cubic Cs$_{2}$KMnF$_{6}$ by SCAN → spin moment of manganese 3.24 μ_B
sursassite (Mn$_{2}$Al$_{3}$Si$_{3}$O$_{11}$(OH)$_{3}$) by rVV10 → spin moment of manganese 4.17 μ_B
hexagonal LuMnO$_{3}$ (P6$_{3}$cm, No. 185) by PBE+D3 → spin moment of manganese 3.03 μ_B [observed: ordered moment 3.3 μB (for Mn, 10 K, neutron powder diffraction)]